First-principles data

Ti2VAu [Ama2] by PBEsol+SOC (remark: doubtful: it includes the strain energy of another functional's geometry) → energy relative to the P42/mmc structure -11.19 meV/atom
wurtzite-stannite Cu2CdGeS4 [Pmn21] by r²SCAN → density 4.62 g/cm³, energy above competing phases -4 meV/atom, cohesive energy 3.59 eV/atom [experimental value: density = 4.595 g/cm³ (wurtz-stannite, 300 K, X-ray)]
swedenborgite (NaBe4SbO7), absolute temperature 600 K by r²SCAN → lattice thermal conductivity (a) 7.0 W/(m K), lattice thermal conductivity (b) 7.0 W/(m K), lattice thermal conductivity (c) 6.2 W/(m K)
SrLaMnSbO6(010) surface [Pc, no. 7] by r²SCAN → surface ionization energy 5.13 eV
PbZn2(PO4)2 [P21/c] by r²SCAN → density 4.83 g/cm³, energy above competing phases -17 meV/atom, cohesive energy 4.84 eV/atom
RbMnF4 [P21/c, no. 14] by HSE → sizes of the largest moments within atomic spheres (Mn) 3.27 μB [experimental value: ordered moment = 2.47 μB (for Mn, low temperature, neutron diffraction)]
Li3PSe3S [Cm, no. 8] by PBEsol0 → calculated band gap 3.80 eV
Hf2PtS4Se2 [P3m1, no. 156] by mBEEF (remark: doubtful: it includes the strain energy of another functional's geometry) → energy of formation -1.21 eV per atom
K2CdCr2O8·2H2O [P-1] by r²SCAN → elastic constant (C11) 76.4 GPa, elastic constant (C12) 33.7 GPa, elastic constant (C13) 20.7 GPa, elastic constant (C22) 65.4 GPa, elastic constant (C23) 20.9 GPa, elastic constant (C33) 60.4 GPa
Mg5Pd6Si [Cmmm, no. 65] by r²SCAN → elastic constant (C11) 186 GPa, elastic constant (C12) 47.6 GPa, elastic constant (C13) 100 GPa, elastic constant (C22) 176 GPa, elastic constant (C23) 106 GPa, elastic constant (C33) 122 GPa
PdSeO3 [P21/m, no. 11] by r2SCAN+rVV10 → shear modulus 13.8 GPa, Young's modulus 35.9 GPa, Poisson ratio 0.30, density 5.16 g/cm³, hydrostatic bulk modulus 28.7 GPa, universal anisotropy index 7.8
CuMg31O32 [Pm-3m] by r²SCAN (remark: has imaginary modes; without LO-TO splitting) → top optical phonon 632 cm⁻¹
Pb2ZrTiO6 [I4mm, no. 107] by HSE → electronic permittivity 5.59, refractive index 2.36, birefringence 0.038, reflectance below the gap 0.164, electronic polarisability 19.6 Å³ per formula unit [experimental value: PbZr0.5Ti0.5O3 (alloy, P4mm): refractive index = 2.54 (film, ellipsometry at 633 nm); PbZr0.5Ti0.5O3 (perovskite, P4mm): electronic permittivity = 5.64 (film, spectroscopic ellipsometry)]
TiOI [Pmmn, no. 59] by r2SCAN+U+rVV10 → energy of formation -2.15 eV per atom
Rb2ScF5 [C2/m, no. 12] by r²SCAN → energy above hull 0.0 meV/atom, cohesive energy 4.94 eV/atom, density 3.73 g/cm³
FeIrO4 [I41md, no. 109] by HSE → calculated band gap 0.94 eV